Computed values

When IrV (Cmmm) is measured, the volume is 13.67 Å³/atom (diffraction). Calculations on alpha-IrV (space group Cmmm) with HSE06 yield a volume of 13.4 Å³/atom. With r²SCAN, we obtain for norbergite (F2Mg3O4Si) (temp. 600 K) a median mean free path of heat-carrying phonons of 15 nm, a median heat-carrier speed of 4.4 km s⁻¹ and a median τ of heat-carrying phonons of 2.8 ps. Calculations on orthorhombic Al3Ca3Ga8 (space group Immm) with r²SCAN yield a mean Ca Bader volume of 13.9 Å3, a mean Ga Bader volume of 22.4 Å3 and a mean Al Bader volume of 16.6 Å3. With r2SCAN+U+rVV10, we obtain for triclinic Fe9(OH)27·5H2O (space group P1) a bulk elastic modulus of 66 GPa. With r²SCAN, we obtain for tetragonal CuPTa4 (space group P4/mcc) an EFG Vzz (Ta) of 10.4 ×10²¹ V/m², a quadrupole asymmetry parameter for tantalum of 0.18, a Ta quadrupolar coupling constant CQ (absolute value) of 795 MHz, a highest Ta NQR frequency of 170 MHz, an EFG Vzz (Cu) of 0.67 ×10²¹ V/m² and a quadrupole asymmetry parameter for copper of 0.00. Calculations on orthorhombic B4Mn2Sc (space group Immm) with r²SCAN yield an EFG Vzz (Sc) of -1.11 ×10²¹ V/m², a quadrupole asymmetry parameter for scandium of 0.35, a Sc quadrupolar coupling constant CQ (absolute value) of 5.91 MHz, a highest Sc NQR frequency of 1.25 MHz, an EFG Vzz (Mn) of -3.44 ×10²¹ V/m² and a quadrupole asymmetry parameter for manganese of 0.95. With r2SCAN+rVV10, we obtain for monoclinic C13H18N4O3 (space group C2/c) a number of 2p electrons per carbon atom in filled states of 2.7, a carbon 2p band centre (filled states only, valence band top at zero) of -5.00 eV, a number of 1s electrons per hydrogen atom in filled states of 0.6, a hydrogen 1s band centre (filled states only, valence band top at zero) of -5.92 eV, a number of 2p electrons per oxygen atom in filled states of 5.0 and an oxygen 2p band centre (filled states only, valence band top at zero) of -3.24 eV. With PBEsol, we obtain for Cs2BaSrF6 (space group Fm-3m) a volume of 23.2 Å³/atom. Calculations on O-site Cl in orthorhombic perovskite strontium stannate (space group Pnma) (on the 4c site with fractional coordinates (0.49, 0.25, 0.57)) with r2SCAN with HSE06 band edges (remark: further charges may be stable) yield a (+/0) defect level above the top of the valence band of 3.51 eV and a (+/0) defect level below the bottom of the conduction band of 0.02 eV. With r2SCAN+rVV10, we obtain for monoclinic Te4Ti3 (space group C2/m) a DOS at EF with SOC of 0.47 per eV per atom. With r²SCAN, we obtain for alpha-AlBaCaF7 a Pugh's ductility index (B/G) of 2.27, a longitudinal acoustic velocity of 5.13 km s⁻¹, a vt of 2.70 km s⁻¹, an average speed of sound of 3.02 km s⁻¹, a θ_Debye of 378 K and a lower limit of lattice thermal conductivity of 1.0 W/(m K). With HSE06, we obtain for Rb2CaSn2Se4 (space group C2/m) a volume of 32.6 Å³/atom. With r²SCAN, we obtain for VRhIrPt (space group Pmmm) an average spin moment ms per V site including the moments it induces of 0.57 Bohr magnetons. Calculations on monoclinic AgCaZn (space group C2/m) with r²SCAN (remark: metallic, and in good metals electrons carry most of the heat) yield a Pugh's ductility index (B/G) of 3.02, a longitudinal acoustic velocity of 3.75 km s⁻¹, a vt of 1.80 km s⁻¹, an average speed of sound of 2.02 km s⁻¹, a θ_Debye of 215 K and a lower limit of lattice thermal conductivity of 0.52 W/(m K). With r²SCAN, we obtain for trigonal nitinol (space group P31m) a magnetic moment of 0.20 μB per atom. Calculations on trigonal BaCl6CrCs (space group P312) with HSE06 yield a largest absolute integrated magnetization in any Cr atomic sphere of 2.78 Bohr magnetons. Calculations on orthorhombic B2FeMn (space group Amm2) (under biaxial strain of +3% in the (001) plane) with PBEsol yield a near-Fermi-level density of states (DOS, window half-width ≈ 0.2 eV) of 0.536 states/eV per atom, a mean Fermi speed of 2.906 10⁵ m/s, a DOS spin polarization near EF of -41.74 %, a max. atomic spin moment ms of 1.657 Bohr magnetons, a strain energy of 23.45 meV/atom and an average in-plane stress (tensile positive) of 15.35 GPa. Calculations on rhombohedral Hg2S3SeZn2 (space group R3m) with HSE06 yield a formation enthalpy of -0.54 eV atom⁻¹. With r2SCAN+rVV10 with HSE06 band edges, we obtain for a vacancy on the Se sublattice in tetragonal Al2Se2Te (space group I4_1md) a number of unpaired electrons per defect of charge +2 of 0.00, a number of unpaired electrons per defect of charge 0 of 0.00, a number of unpaired electrons per defect of charge -1 of 1 and a number of unpaired electrons per defect of charge -2 of 0.00. With r²SCAN, we obtain for orthorhombic Ca2IrN2Rh (space group Pmmm) a DOS at EF with SOC of 0.40 per eV per atom and an E_coh (SOC) of 4.97 eV atom⁻¹. With HSE06, we obtain for cubic AlCuNiZn (space group F-43m) a calculated electronic band gap of 0.00 eV. Calculations on monoclinic Mn2PtS6 (space group C2/m) (temp. 300 K) with r2SCAN+rVV10 yield a median speed of heat-carrying phonons along the highest-κ direction of 2.5 km s⁻¹ and a median relaxation time of heat-carrying phonons along the highest-κ direction of 39 ps. With r²SCAN, we obtain for orthorhombic CaMg2N4W (space group Pmn2_1) a Pugh's ductility index (B/G) of 2.31, a longitudinal acoustic velocity of 6.13 km s⁻¹, a vt of 3.21 km s⁻¹, an average speed of sound of 3.59 km s⁻¹, a θ_Debye of 444 K and a lower limit of lattice thermal conductivity of 1.2 W/(m K). With r2SCAN+rVV10, we obtain for tetragonal BaBiFTe2 (space group P4/nmm) a formation enthalpy of -1.79 eV atom⁻¹.